DFT results

When TiWRuNi (F4̄3m, #216) is calculated with PET-OMat-S (machine-learned potential), the lowest optical phonon frequency at Γ (imaginary shown as negative) is 65.81 cm-1.

We ran PET-OMat-S (machine-learned potential) on cuprite Cu₂O (+1% uniaxial deformation along [001]) and found that its lowest optical phonon frequency at Γ (imaginary shown as negative) is 41.79 cm-1.

When RuNiSi4 (P4/mmm) is calculated with DFT-PBEsol, the lowest optical phonon frequency at Γ (imaginary shown as negative) is 131.6 cm-1.

When Sn₂GeSi (P4̄m2, #115) is calculated with DFT (LDA), the lowest optical phonon frequency at Γ (imaginary shown as negative) is 62.05 cm-1.

We ran DFT-PBEsol on TiWAl2 (P4/mmm) and found that its lowest optical phonon frequency at Γ (imaginary shown as negative) is 113.2 cm-1.

When BaHgO₂ (R3̄m, #166) is calculated with SevenNet-l3i5 (machine-learned potential), the lowest optical phonon frequency at Γ (imaginary shown as negative) is 71.70 cm-1.

We ran DFT-PBE on cubic perovskite CsSnBr₃ and found that its lowest optical phonon frequency at Γ (imaginary shown as negative) is -32.32 cm-1.

We ran DFT-PBEsol on LiGa (Fd3̄m, #227) (-3% biaxial strain in (001), no Poisson relaxation) and found that its lowest optical phonon frequency at Γ (imaginary shown as negative) is 188.6 cm-1.

We ran PBE+D3(BJ) on CdCl2-type CdBr₂ (R3̄m, #166) (+1.5% uniaxial deformation along [112̄0]) and found that its lowest optical phonon frequency at Γ (imaginary shown as negative) is 75.38 cm-1, its isotropic average of the lattice thermal conductivity tensor at 300 K is 1.528 W/mK, its κ_lat ⊥ c at 300 K is 1.974 W/mK, its phonon thermal conductivity along the c-axis at 300 K is 0.636 W/mK and its isotopically pure lattice thermal conductivity κ_pure at 300 K, averaged over x, y and z is 1.532 W/mK.

When layered LiCoO₂ (R3̄m, #166) (under biaxial strain of +0.75% in the (0001) plane) is calculated with PET-OMAD-S (machine-learned potential), the lowest optical phonon frequency at Γ (imaginary shown as negative) is 239.1 cm-1, the isotropic average of the lattice thermal conductivity tensor at 300 K is 24.48 W/mK, the κ_lat ⊥ c at 300 K is 33.30 W/mK, the phonon thermal conductivity along the c-axis at 300 K is 6.852 W/mK and the isotopically pure lattice thermal conductivity κ_pure at 300 K, averaged over x, y and z is 24.94 W/mK. In the lab, unstrained LiCoO2 (R-3m) shows a thermal conductivity of 4 W/(m K) (polycrystal, 280 K, steady-state).

When CdZnSe₂ (P4̄m2, #115) is calculated with DFT (LDA), the lowest optical phonon frequency at Γ (imaginary shown as negative) is 49.64 cm-1.

We ran DFT-PBEsol on TiTaRe₂ (P4mm, #99) and found that its lowest optical phonon frequency at Γ (imaginary shown as negative) is 114.4 cm-1, its phonon-limited basal-plane resistivity at 300 K is 8.215 uOhm cm, its e-ph resistivity at 300 K (I ∥ c) is 10.16 uOhm cm, its λ is 0.269 and its electron MFP at 300 K is 12.74 nm.

We ran DFT (LDA) on zinc-blende ZnS (F4̄3m, #216) (+2.4% biaxial strain in (001), no Poisson relaxation) and found that its lowest optical phonon frequency at Γ (imaginary shown as negative) is 270.4 cm-1.

When Ta2Nb3 (R-3m) is calculated with DFT-PBEsol, the lowest optical phonon frequency at Γ (imaginary shown as negative) is 113.4 cm-1, the phonon-limited basal-plane resistivity at 300 K is 19.05 uOhm cm, the e-ph resistivity at 300 K (I ∥ c) is 19.96 uOhm cm, the λ is 0.954 and the electron MFP at 300 K is 3.124 nm.

We ran DFT-r2SCAN on W₃Re (P4₂/mmc, #131) and found that its lowest optical phonon frequency at Γ (imaginary shown as negative) is 86.48 cm-1.

We ran PET-OMat-S (machine-learned potential) on ThCr2Si2-type BaNi₂As₂ and found that its lowest optical phonon frequency at Γ (imaginary shown as negative) is -49.40 cm-1.

When rock-salt SrSe (Fm3̄m, #225) (under biaxial strain of +3% in the (001) plane) is calculated with DFT-PBEsol, the lowest optical phonon frequency at Γ (imaginary shown as negative) is 107.5 cm-1, the isotropic average of the lattice thermal conductivity tensor at 300 K is 9.093 W/mK, the κ_lat ⊥ c at 300 K is 7.381 W/mK, the phonon thermal conductivity along the c-axis at 300 K is 12.52 W/mK and the isotopically pure lattice thermal conductivity κ_pure at 300 K, averaged over x, y and z is 9.471 W/mK.

When cubic perovskite CaSnO₃ is calculated with PW91, the lowest optical phonon frequency at Γ (imaginary shown as negative) is -144.0 cm-1.

When anti-NiAs-type NbN is calculated with DFT-r2SCAN, the lowest optical phonon frequency at Γ (imaginary shown as negative) is 174.5 cm-1, the phonon-limited basal-plane resistivity at 300 K is 19.65 uOhm cm, the e-ph resistivity at 300 K (I ∥ c) is 15.68 uOhm cm, the λ is 0.184 and the electron MFP at 300 K is 15.44 nm. As measured, NbN (cubic, Fm-3m) has a resistivity of 58 μΩ cm. As measured, NbN (phase not stated) has a resistivity of 60 μΩ cm (300 K, prepared by powder nitridation) and an electron–phonon coupling constant of 0.95 (femtosecond pump-probe reflectivity).

When NiCuSn (P3m1) is calculated with DFT-r2SCAN, the lowest optical phonon frequency at Γ (imaginary shown as negative) is 104.3 cm-1.

We ran r2SCAN+rVV10 on PAsO₄ (Pnma, #62) and found that its lowest optical phonon frequency at Γ (imaginary shown as negative) is 61.06 cm-1.

We ran DFT-r2SCAN on Pb₂ScTaO₆ (Amm2, #38) and found that its lowest optical phonon frequency at Γ (imaginary shown as negative) is 45.84 cm-1.

When rock-salt BaS (Fm-3m) (-2.4% biaxial strain in the (110) plane) is calculated with PBE+D3, the lowest optical phonon frequency at Γ (imaginary shown as negative) is 137.8 cm-1, the mean high-frequency relative permittivity is 4.890 and the orientationally averaged refractive index in the long-wavelength limit is 2.211. When unstrained BaS (Fm-3m) is measured, the refractive index is 2.155 (at 589 nm). When unstrained BaS (rock-salt, Fm-3m) is measured, the electronic permittivity is 4.64.

We ran DFT-PBEsol on Pt₂GeSi (P4/mmm, #123) (lattice fixed to that of Ru₂GeSi) and found that its lowest optical phonon frequency at Γ (imaginary shown as negative) is 87.97 cm-1, its phonon-limited basal-plane resistivity at 300 K is 11.49 uOhm cm, its e-ph resistivity at 300 K (I ∥ c) is 11.82 uOhm cm, its λ is 0.597 and its electron MFP at 300 K is 8.512 nm.